Simulation summary

With LDA, we obtain for Mo3Ni (Pm-3m) (remark: without LO-TO splitting) a highest zone-center phonon frequency of 275 cm⁻¹.
With r²SCAN, we obtain for NaTbW2O8 (P1) (remark: without LO-TO splitting) a highest zone-center phonon frequency of 920 cm⁻¹.
Calculations on Cu2 Pb2 Te3 (Pnma, orthorhombic) with r2SCAN+rVV10 (remark: without LO-TO splitting) yield a highest zone-center phonon frequency of 231 cm⁻¹.
Calculations on molybdenum phosphide (P-6m2, hexagonal) with PBE (remark: without LO-TO splitting) yield a highest zone-center phonon frequency of 398 cm⁻¹. Experiment gives MoP (P-6m2) a highest zone-centre phonon of 409 cm⁻¹ (single crystal, Raman at room temperature).
With PET-OMAD-S (machine-learned potential), we obtain for AgAlTe2 (I-42d) (remark: without LO-TO splitting) a highest zone-center phonon frequency of 309 cm⁻¹.
With PBEsol, we obtain for Al3 P1 Sb2 (P3m1, trigonal) (remark: without LO-TO splitting) a highest zone-center phonon frequency of 413 cm⁻¹.
With HSE06, we obtain for α-lead(II) fluoride (Pnma, orthorhombic) (remark: without LO-TO splitting) a highest zone-center phonon frequency of 358 cm⁻¹. When PbF2 (Fm-3m) is measured, the highest zone-centre phonon is 257 cm⁻¹ (300 K, Raman scattering).
With PBEsol, we obtain for anatase hafnia (remark: without LO-TO splitting) a highest zone-center phonon frequency of 656 cm⁻¹. Experimentally, HfO2 (P21/c) has a highest zone-centre phonon of 773 cm⁻¹ (Raman scattering).
With PBEsol, we obtain for wurtzite zinc telluride (remark: without LO-TO splitting) a highest zone-center phonon frequency of 184 cm⁻¹. Experimentally, ZnTe (zinc blende, F-43m) has a highest zone-centre phonon of 177 cm⁻¹ (single crystal, 300 K, off-resonance Raman).
Calculations on antifluorite magnesium stannide (Fm-3m, cubic) (at 1 GPa) with PBEsol (remark: without LO-TO splitting) yield a highest zone-center phonon frequency of 224 cm⁻¹. When Mg2Sn (antifluorite, Fm-3m) at ambient pressure is measured, the highest zone-centre phonon is 221 cm⁻¹ (ceramic, 300 K, Raman spectroscopy).
With PBEsol, we obtain for Zn2SeTe (P-4m2) (+1% uniaxial strain along [001]) (remark: without LO-TO splitting) a highest zone-center phonon frequency of 196 cm⁻¹.
Calculations on ordered InGa0.5Al0.5S3 (P-6m2, hexagonal) with MACE-MPA-0+D3(BJ) (machine-learned potential) (remark: without LO-TO splitting) yield a highest zone-center phonon frequency of 433 cm⁻¹.